Calculated properties

Ge2Sb2Ti5 [Cmce, no. 64]
functional: DFT-r2SCAN
energy above the ground-state hull: 0.0 meV/atom
cohesive energy per atom: 4.70 eV per atom
electronic density of states at the Fermi level N(E_F): 0.56 per eV per atom
bare Sommerfeld coefficient: 11.88 mJ/(mol K²)
volumetric mass density: 6.43 g/cm3
formation energy with SOC: -0.669 eV per atom

ZrPd4Sn [Cmmm]
functional: DFT-r2SCAN
energy above the ground-state hull: 60 meV/atom
cohesive energy per atom: 4.90 eV per atom
electronic density of states at the Fermi level N(E_F): 0.41 per eV per atom
bare Sommerfeld coefficient: 5.82 mJ/(mol K²)
volumetric mass density: 10.49 g/cm3
formation energy with SOC: -0.667 eV per atom

PdTe2 [Pnma, no. 62]
functional: r2SCAN+rVV10
energy above the ground-state hull: 21 meV/atom
cohesive energy per atom: 3.48 eV per atom
electronic density of states at the Fermi level N(E_F): 0.42 per eV per atom
bare Sommerfeld coefficient: 2.94 mJ/(mol K²)
volumetric mass density: 8.05 g/cm3
formation energy with SOC: -0.322 eV per atom
experiment: PdTe2 (Cd(OH)2 (C6) type, P-3m1): density 8.3 g/cm³ (single crystal, X-ray density); PdTe2 (P-3m1): formation enthalpy -75.75 kJ/mol (298.15 K, solution calorimetry); PdTe2 (P-3m1): Sommerfeld coefficient 6 mJ/(mol K²) (from 0.4 to 3 K, from the normal state's heat capacity, on a single crystal)

CuFe2Y6 [Immm, no. 71]
functional: DFT-r2SCAN
energy above the ground-state hull: 100 meV/atom
cohesive energy per atom: 4.17 eV per atom
electronic density of states at the Fermi level N(E_F): 0.99 per eV per atom
bare Sommerfeld coefficient: 20.97 mJ/(mol K²)
volumetric mass density: 5.22 g/cm3

CoLa [P6_3/mmc, no. 194]
functional: DFT-r2SCAN
energy above the ground-state hull: 0.0 meV/atom
cohesive energy per atom: 4.40 eV per atom
electronic density of states at the Fermi level N(E_F): 0.49 per eV per atom
bare Sommerfeld coefficient: 2.32 mJ/(mol K²)
volumetric mass density: 7.02 g/cm3

NiPdSb6 [C2/m, no. 12]
functional: r2SCAN+rVV10
energy above the ground-state hull: 30 meV/atom
cohesive energy per atom: 3.45 eV per atom
electronic density of states at the Fermi level N(E_F): 0.58 per eV per atom
bare Sommerfeld coefficient: 10.96 mJ/(mol K²)
volumetric mass density: 7.39 g/cm3
formation energy with SOC: -0.175 eV per atom

ordered Zr2Sn0.5Ge0.5 [P4/mcc, no. 124]
functional: DFT-r2SCAN
energy above the ground-state hull: 56 meV/atom
cohesive energy per atom: 5.63 eV per atom
electronic density of states at the Fermi level N(E_F): 0.48 per eV per atom
bare Sommerfeld coefficient: 3.36 mJ/(mol K²)
volumetric mass density: 7.17 g/cm3
formation energy with SOC: -0.646 eV per atom

Au4Pd3Y [I4/mmm, no. 139]
functional: DFT-r2SCAN
energy above the ground-state hull: 52 meV/atom
cohesive energy per atom: 4.22 eV per atom
electronic density of states at the Fermi level N(E_F): 0.50 per eV per atom
bare Sommerfeld coefficient: 9.36 mJ/(mol K²)
volumetric mass density: 14.23 g/cm3
formation energy with SOC: -0.460 eV per atom